Task: estimate the r2SCAN result for HfZrSb (space group I4/mmm, #139).
Answer: volume-normalized absorption cross section of a small nanosphere in water (400–700 nm) 18 μm²/μm³ and volume-normalized absorption cross section of a small nanosphere in water (700–1350 nm) 5.5 μm²/μm³

Task: estimate the Meep, on r2SCAN result for Fe₂Co₃Si (space group Cmmm, #65).
Answer: contrast for dense lines and spaces on the mask 97.3 % and mask's best-focus shift between two pitches 5.9 nm

Q: What does r2SCAN give for MgZnO₂ (space group I4̄2d, #122)?
A: The one-dimensional rms displacement of Mg atoms at 0 K is 0.050 angstrom, the one-dimensional rms displacement of Zn atoms at 0 K is 0.042 angstrom and the one-dimensional rms displacement of O atoms at 0 K is 0.054 angstrom.

Task: estimate the r2SCAN+rVV10 result for C₉H₅N₂NiS₂ (space group C2/c, #15).
Answer: EFG tensor eigenvalue Vzz for Ni 11.5 ×10²¹ V/m², EFG asymmetry (Ni) 0.96, magnitude of e²qQ/h at the Ni site 45.0 MHz and max. NQR freq. (Ni) 25.7 MHz

Q: What does r2SCAN+U give for NaPuSn₂Cl₈ (space group P1̄, #2)?
A: The μ0M is 0.16 T.

Task: estimate the HSE06 with spin–orbit coupling result for the junction between GaAs and MgS₁₋ₓTeₓ (x = 0.125) on a (110) GaAs substrate (remark: this method failed a lab check: barrier for electrons).
Answer: conduction band offset of MgS₀.₈₇₅Te₀.₁₂₅ with respect to GaAs 0.454 eV

Task: estimate the r2SCAN result for Na3Ir(NO2)6 (space group R-3m).
Answer: volume per atom 12 Å3/atom
Experiment gives it a volume of 12.34 Å³/atom (diffraction).

Task: estimate the r2SCAN result for YBiO₂Se (space group Cmcm, #63).
Answer: ΔHf -2.2 eV per atom

Q: What does r2SCAN+rVV10 give for Hf₂₁.₂Y₁₂Si₂.₁O₆₄.₇ glass (remark: a learned potential made the glass; this method failed its lab check; its conductivities tend to be low)?
A: The Allen–Feldman thermal conductivity κAF at room temperature is 0.833 W/m-K and the thermal diffusivity coefficient at room temperature is 0.336 mm²/s.

Q: What does r2SCAN-L give for SrAl₂GaGe (space group Imm2, #44)?
A: The density of states within about 0.2 eV of the Fermi energy is 0.309 states/eV per atom.

Q: What does r2SCAN give for FeGa(022̄1) (space group R3̄m, #166) (outermost layer 2 Ga, subsurface 2 Fe and Fe)?
A: The WF is 4.4 eV.

Q: What does HSE06 give for the N_P defect in zinc blende indium monophosphide (remark: shallow levels aren't counted)?
A: The only stable charge state is 0 e.